Ta3VMn8 (P3m1) (double counting: fixed, bands: pbesol, kelvin: 600) was studied in PBEsol+DMFT at 600 K with a fixed double counting, where its magnetic ions' share of the states at the poorer edge of the gap by DMFT, taken as 0 if there is no gap or a wide band sets it equals 0.00 % and its electronic heat capacity coefficient by DMFT equals 106 mJ/(mol K²). Sc3ZrRh4 (No. 166) was studied in DFT-r2SCAN, where its energy above hull equals 14 meV/atom, its cohesive energy equals 5.95 eV/atom, its states at Fermi level equals 0.66 per eV per atom, its unenhanced Sommerfeld coefficient equals 12.40 mJ/(mol K²) and its density equals 7.83 g/cm³. CuGe2SiP4 (No. 121) was studied in DFT-r2SCAN, where its energy above hull equals 68 meV/atom, its cohesive energy equals 3.83 eV/atom, its states at Fermi level equals 0.36 per eV per atom, its unenhanced Sommerfeld coefficient equals 6.80 mJ/(mol K²) and its density equals 3.92 g/cm³. LiBaO3 (No. 2) was studied in a learned potential, harmonic, on a structure that the potential relaxed and DFT didn't, where its ratio of the lowest phonon gap's upper edge to its lower (1 if there is no gap) by a learned potential equals 1.14, its zero-point energy by a learned potential equals 55.6 meV per atom and its vibrational entropy at 298 K by a learned potential equals 124.5 J/(mol K). Hf8Zn2C3N3 (No. 164) was studied in DFT-r2SCAN, where its energy above hull equals 91 meV/atom, its cohesive energy equals 6.85 eV/atom, its states at Fermi level equals 0.29 per eV per atom, its unenhanced Sommerfeld coefficient equals 10.9 mJ/(mol K²), its density equals 12.15 g/cm³ and its formation energy with spin-orbit coupling equals -1.163 eV/atom. Sr2YZrAs4 (P2/m) was studied in r2SCAN+rVV10, where its energy above hull equals 62 meV/atom, its cohesive energy equals 4.72 eV/atom, its states at Fermi level equals 0.35 per eV per atom, its unenhanced Sommerfeld coefficient equals 6.64 mJ/(mol K²) and its density equals 5.21 g/cm³. YMgAlS4 (No. 74) was studied in DFT-r2SCAN, where its vibrational entropy (50 K) equals 12.6 J/(mol K), its vibrational entropy (100 K) equals 49.0 J/(mol K), its vibrational entropy (200 K) equals 126.0 J/(mol K), its vibrational entropy (298 K) equals 184.8 J/(mol K), its vibrational entropy (600 K) equals 299.6 J/(mol K) and its vibrational entropy (1000 K) equals 387.1 J/(mol K). BiCdS2Br (C2/m) was studied in DFT-r2SCAN, where its vibrational entropy (50 K) equals 38.5 J/(mol K), its vibrational entropy (100 K) equals 87.5 J/(mol K), its vibrational entropy (200 K) equals 157.5 J/(mol K), its vibrational entropy (298 K) equals 204.0 J/(mol K), its vibrational entropy (600 K) equals 288.5 J/(mol K) and its vibrational entropy (1000 K) equals 352.0 J/(mol K). YNiSi3 (No. 65) was studied in DFT-r2SCAN, where its volume at 300 K equals 16.42 Å³/atom, its density at 300 K equals 4.69 g/cm³, its static bulk modulus equals 126 GPa, its bulk modulus at 0 K equals 123 GPa, its bulk modulus at 300 K equals 121 GPa and its heat capacity at constant pressure at 300 K equals 111.5 J/(mol K). In experiments on YNiSi3 (Amm2), the volume is 16.59 Å³/atom (diffraction). YNb3O6 (No. 189) was studied in r2SCAN, harmonic, where its ratio of the lowest phonon gap's upper edge to its lower (1 if there is no gap) by r2SCAN equals 1.13, its zero-point energy by r2SCAN equals 72.5 meV per atom and its vibrational entropy at 298 K by r2SCAN equals 155 J/(mol K). MgPdSn (No. 62) was studied in DFT-r2SCAN, where its energy above hull equals 88 meV/atom, its cohesive energy equals 3.49 eV/atom, its states at Fermi level equals 0.28 per eV per atom, its unenhanced Sommerfeld coefficient equals 1.98 mJ/(mol K²), its density equals 6.85 g/cm³ and its formation energy with spin-orbit coupling equals -0.459 eV/atom. Within r2SCAN+rVV10, a-AlBSiOxNy (Al:B:Si = 39:38:23, O:N = 53:47) (remark: a learned potential made the glass) is found to have a vibrational entropy at 300 K of 1.37 k_B per atom and a zero-point energy of 113 meV/atom. PdPt9Zn2 (No. 123) was studied in DFT-r2SCAN, where its energy above hull equals 0.0 meV/atom, its cohesive energy equals 5.12 eV/atom, its states at Fermi level equals 0.80 per eV per atom, its unenhanced Sommerfeld coefficient equals 22.7 mJ/(mol K²), its density equals 18.52 g/cm³ and its formation energy with spin-orbit coupling equals -0.253 eV/atom. Within DFT-r2SCAN, Pt5Cu (C2/m) is found to have an energy above hull of 23 meV/atom, a cohesive energy of 5.46 eV/atom, a states at Fermi level of 1.13 per eV per atom, an unenhanced Sommerfeld coefficient of 15.96 mJ/(mol K²), a density of 19.5 g/cm³ and a formation energy with spin-orbit coupling of -0.076 eV/atom. Pt2InSb (No. 187) was studied in DFT-r2SCAN, where its energy above hull equals 0.0 meV/atom, its cohesive energy equals 4.65 eV/atom, its states at Fermi level equals 0.36 per eV per atom, its unenhanced Sommerfeld coefficient equals 3.44 mJ/(mol K²), its density equals 12.76 g/cm³ and its formation energy with spin-orbit coupling equals -0.536 eV/atom. Within r2SCAN+rVV10, La2YAs3 (I4/mmm) is found to have an energy above hull of 32 meV/atom, a cohesive energy of 5.46 eV/atom, a states at Fermi level of 0.04 per eV per atom, an unenhanced Sommerfeld coefficient of 0.60 mJ/(mol K²) and a density of 5.87 g/cm³. a-Ba0.34Ti0.07Te0.59O1.66 was studied in r2SCAN+rVV10 (remark: a learned potential made the glass), where its vibrational entropy at 300 K equals 3.27 k_B per atom and its zero-point energy equals 56.7 meV/atom. Within r2SCAN+rVV10, Y4SbAs3 (No. 65) is found to have an energy above hull of 27 meV/atom, a cohesive energy of 5.37 eV/atom, a states at Fermi level of 0.08 per eV per atom, an unenhanced Sommerfeld coefficient of 1.60 mJ/(mol K²), a density of 5.67 g/cm³ and a formation energy with spin-orbit coupling of -1.699 eV/atom. BaGd2Te4 (No. 62) was studied in r2SCAN+rVV10, where its vibrational entropy (50 K) equals 63.0 J/(mol K), its vibrational entropy (100 K) equals 151.2 J/(mol K), its vibrational entropy (200 K) equals 262.5 J/(mol K), its vibrational entropy (298 K) equals 329.7 J/(mol K), its vibrational entropy (600 K) equals 450.8 J/(mol K) and its vibrational entropy (1000 K) equals 539.7 J/(mol K). RhIn2 (No. 225) was studied in PBEsol+DMFT, where its electronic heat capacity coefficient γ equals 3.738 mJ/(mol K²). V3Ru5CuGe (R3m) (element: Ge) was studied in r2SCAN, harmonic, where its ratio of the lowest phonon gap's upper edge to its lower (1 if there is no gap) by r2SCAN equals 1, its zero-point energy by r2SCAN equals 37.0 meV per atom, its vibrational entropy at 298 K by r2SCAN equals 283 J/(mol K), its mean frequency of Ge's vibrations by r2SCAN equals 202 cm⁻¹, its mean force constant of Ge by r2SCAN equals 190 N/m and its root-mean-square displacement of Ge along one axis at 0 K by r2SCAN equals 0.0359 Å. Within DFT-r2SCAN, La4CNCl2 (P2/m) is found to have an energy above hull of 0.0 meV/atom, a cohesive energy of 5.41 eV/atom, a states at Fermi level of 0.32 per eV per atom, an unenhanced Sommerfeld coefficient of 6.08 mJ/(mol K²) and a density of 5.94 g/cm³. Within DFT-r2SCAN, pyrochlore Cd2Re2O7 is found to have an energy above hull of 0.0 meV/atom, a cohesive energy of 4.92 eV/atom, a states at Fermi level of 0.23 per eV per atom, an unenhanced Sommerfeld coefficient of 5.9 mJ/(mol K²), a density of 8.79 g/cm³ and a formation energy with spin-orbit coupling of -1.541 eV/atom. Experiment gives it a Sommerfeld coefficient of 30.2 mJ/(mol K²) and a density of 8.82 g/cm³ (pyrochlore, single crystal, pycnometry). Within PBEsol+DMFT, HfNiGe (No. 186) is found to have an electronic heat capacity coefficient γ of 1.974 mJ/(mol K²). a-Si0.66Na0.34O1.49 was studied in r2SCAN+rVV10 (remark: a learned potential made the glass), where its vibrational entropy at 300 K equals 2.08 k_B per atom and its zero-point energy equals 91.9 meV/atom. Within PBEsol+DMFT, TaZr2TiN4 (No. 25) is found to have an electronic heat capacity coefficient γ of 8.072 mJ/(mol K²). HfFeAl5 (No. 123) was studied in PBEsol+DMFT, where its electronic heat capacity coefficient γ equals 7.833 mJ/(mol K²). Within PBEsol+DMFT, Pd2NiSn (No. 123) is found to have an electronic heat capacity coefficient γ of 6.068 mJ/(mol K²). FeTi2Si2 (No. 12) was studied in PBEsol+DMFT, where its electronic heat capacity coefficient γ equals 7.215 mJ/(mol K²). Nb4InGaB2 (No. 187) was studied in DFT-r2SCAN, where its energy above hull equals 89 meV/atom, its cohesive energy equals 5.92 eV/atom, its states at Fermi level equals 0.28 per eV per atom, its unenhanced Sommerfeld coefficient equals 5.36 mJ/(mol K²) and its density equals 7.58 g/cm³. LaZn3Ga3 (No. 11) was studied in DFT-r2SCAN, where its energy above hull equals 65 meV/atom, its cohesive energy equals 2.78 eV/atom, its states at Fermi level equals 0.27 per eV per atom, its unenhanced Sommerfeld coefficient equals 4.48 mJ/(mol K²) and its density equals 6.90 g/cm³. Ca2Tl8Pb (No. 123) was studied in DFT-r2SCAN, where its energy above hull equals 61 meV/atom, its cohesive energy equals 2.31 eV/atom, its states at Fermi level equals 0.53 per eV per atom, its unenhanced Sommerfeld coefficient equals 13.9 mJ/(mol K²), its density equals 9.70 g/cm³ and its formation energy with spin-orbit coupling equals -0.195 eV/atom.